Simulation summary

[r2SCAN+U] MgZn₆V₁₂O₂₄ in P1: volume per atom = 11 Å3/atom
[DFT (r2SCAN)] ScNi₄Cd in F4̄3m: Eliashberg coupling constant λ = 0.14, Σλ_ν/λ for the three lowest phonon branches (ν = 1–3) = 15 %, superconducting critical temperature T_c = 0.00 K, T_c (anisotropic) = 0.00 K, γ (with electron-phonon mass enhancement) = 9.6 mJ/(K² mol of formula units), spin-summed density of states at the Fermi energy = 0.59 per eV per atom
[DFT (r2SCAN)] Zr₄NbNi₅Sn₅ in R3m: N(E_F) = 0.28 per eV per atom
[r2SCAN+U] ZnVO₃ in Cmcm: percent a-axis strain at 1% volumetric strain = 0.39, percentage b-axis strain at 1% volumetric strain = 0.26, Δc/c (%) per 1% ΔV/V = 0.35
[HSE06 with spin–orbit coupling] bismuth telluride in C2/m, electrons: largest ratio of power factor to scattering time at 300 K = 6.9 ×10¹⁰ W/(m K² s), largest ratio of power factor to scattering time at 600 K = 15 ×10¹⁰ W/(m K² s), largest ratio of power factor to scattering time at 900 K = 18 ×10¹⁰ W/(m K² s)
[rev-vdW-DF2] LaInSe₃ in R3m: directionally averaged hole effective mass (harmonic mean) = 0.779 m_0, shear modulus (VRH average) = 14.34 GPa, isotropic Young's modulus in the Voigt–Reuss–Hill (VRH) scheme = 37.47 GPa, stiffness matrix element C11 = 64.39 GPa, stiffness matrix element C12 = 24.28 GPa
[hybrid DFT (HSE06)] Bi₆GeTe₁₀ in R3̄m, (0001) surface, outermost layer Te, subsurface Bi, Te, Bi, Te, Te, Bi, Te and Ge, from the bulk band edges: surface electron affinity (EA) = 4.3 eV
[r2SCAN+rVV10] YLuTa₂N₄ in P3̄m1, periodic 3/3 multilayer: calculated bandgap = 0.0 eV
[DFT (r2SCAN)] rock-salt aluminum nitride, temperature: 300, grain: 20: maximum directional lattice thermal conductivity at 300 K from the Boltzmann transport equation with r2SCAN = 75.33 W/mK, isotropic average of the lattice thermal conductivity tensor at 300 K without isotopic disorder (phonon Boltzmann equation, r2SCAN meta-GGA) = 75.38 W/mK, 4-phonon to total scattering rate ratio for heat-carrying modes (phonon BTE, r2SCAN, 300 K) = 6.0 %, MFP below which phonons contribute 50% of κ_lat at 300 K (r²SCAN, BTE) = 66.4 nm, BTE-calculated LTC along the a axis at 300 K using r2SCAN = 75.33 W/mK, lattice thermal conductivity along the b axis at 300 K (BTE, r2SCAN) = 75.33 W/mK [observed: AlN (2H, P63mc): thermal conductivity = 2.85 W/(cm K)]
[r2SCAN+rVV10] CrSnV₃Te₈ in R3m: saturation magnetic polarisation J_s = 0.28 T, spin polarisation at the Fermi level = 74 %
[DFT (r2SCAN)] cesium manganese bromide in P6₃/mmc, biaxially strained by +1% in the (0001) plane (remark: not the ground state): total magnetic moment per atom = 1.0 μB/atom
[r2SCAN+rVV10] Sr4SiAs4 in P42/nmc: shear modulus = 29.8 GPa, modulus of elasticity in tension = 74.0 GPa, Poisson's ratio = 0.24, calculated density = 4.39 g/cm3, K = 47.9 GPa, Ranganathan–Ostoja-Starzewski anisotropy index = 0.23
[PET-OMat-S (machine-learned potential)] barium zincate in Cmcm, pressure: 15 GPa: volume per atom = 14 Å3/atom [observed: BaZnO2 (P3121) at ambient pressure: volume = 16.84 Å³/atom (diffraction)]
[SevenNet-0 (machine-learned potential)] corundum-type Mg4Ta2O9 in P-3c1, +3% biaxial strain in the (11-20) plane: volume per atom = 12 Å3/atom [observed: unstrained Mg4Ta2O9 (P-3c1): volume = 10.82 Å³/atom (diffraction)]
[DFT (r2SCAN)] Zr₂TiNi₂ in Immm: abs(C_Q) for Ti = 23.7 MHz, frequency of the uppermost Ti NQR line = 5.01 MHz, EFG V_zz (Ni) = -2.16 ×10²¹ V/m², EFG asymmetry (Ni) = 0.23, abs(C_Q) for Ni = 8.44 MHz, frequency of the uppermost Ni NQR line = 4.26 MHz
[r2SCAN+rVV10] Sc2RuAl3 in P63/mmc: principal plasma energy ratio ħω_p,mid/ħω_p,max = 0.90, planar-surface α_s = 43 %, daylight transmittance at a film thickness of 10 nm = 22 %, plasmonic FOM (−Re ε/Im ε) at 633 nm = 0.03, reflectivity R(λ = 633 nm) = 57 %, difference in reflectivity between polarization directions at a wavelength of 633 nm = 5 points
[DFT (r2SCAN)] Li₄U₃NpS₈ in R3̄m: saturation magnetic polarisation J_s = 0.44 T
[DFT (r2SCAN)] LaY₄S₅ in Immm: imaginary part of the interband dielectric function at 0.5 eV = 13, imaginary part of the interband dielectric function at 0.75 eV = 4.3, imaginary part of the interband dielectric function at 1 eV = 2.4, imaginary part of the interband dielectric function at 1.25 eV = 1.9, imaginary part of the interband dielectric function at 1.5 eV = 1.6, imaginary part of the interband dielectric function at 2 eV = 1.6
[hybrid DFT (HSE06)] Li₂BiNpTe₄ in P2/m: calculated min. direct gap = 1.68 eV
[DFT (r2SCAN)] LiTaF6 in Fm-3m: formation energy relative to the convex hull = 0.0 meV per atom, cohesive energy (E_coh) = 5.34 eV per atom, calculated density = 4.19 g/cm3, DFT+SOC formation energy = -3.485 eV per atom
[v2-sregTM] Sc₂FePt in Fm3̄m: density of states N(E) averaged over approximately E_F ± 0.4 eV = 0.444 states/eV per atom
[DFT (r2SCAN)] HfPdAu₂ in Pmmn: N(E_F) = 0.39 per eV per atom
[DFT (r2SCAN)] pyrochlore gadolinium stannate: dν/dP of the highest-wavenumber mode = 5.3 cm-1/GPa, −∂ln ν/∂ln V for the topmost phonon mode = 1.34, min. Grüneisen γ (modes ≥ 50 cm-1) = 0.69, modulus of volume elasticity = 185 GPa [observed: bulk modulus = 193 GPa (polycrystal, ultrasonic resonance)]
[r2SCAN+U and HSE06] BaFe(AsO₄)₂ in C2/m: static dielectric constant = 13